DFT results

Nb12Bi3Sb in Pmmm by r2SCAN => volume 19.0 Å³/atom
Ti₃C₂N in #71, at 9 GPa by PBEsol => volume 9.4 Å³/atom
CaZnF₄ in #88 by PBE0 => volume 13.0 Å³/atom [measured: volume 13.00 Å³/atom (diffraction)]
CsHg₂AlTe₄ in #23 by r2SCAN => volume 40.2 Å³/atom
C₉Si in #160 by GFN1-xTB (tight binding) => volume 6.5 Å³/atom
CsYbF₃ in #221 by PBEsol => volume 17.1 Å³/atom
RuGe in #221 by LDA => volume 13.2 Å³/atom
Ge₃Sn₈C in #156, +3% biaxial strain in the (0001) plane by PET-OMat-S (machine-learned potential) => volume 31.3 Å³/atom
B2Al2NAs2P in P1 by PET-OMat-S (machine-learned potential) => volume 14.5 Å³/atom
iron(III) fluoride in #63 by r²SCAN+U => volume 11.4 Å³/atom [measured: FeF3 (R-3c): volume 12.98 Å³/atom (diffraction)]
BaY₃InSi₂ in #6 by r2SCAN => volume 28.3 Å³/atom
ordered Ta₀.₅Nb₀.₅Mo₃ in #38 by PET-OMAD-S (machine-learned potential) => volume 15.8 Å³/atom